Laboratory data

formula, source, unit cell volume [Å³]
"Li3Bi (Fm-3m, Z = 4, powder, X-ray diffraction)", lab-measured, 302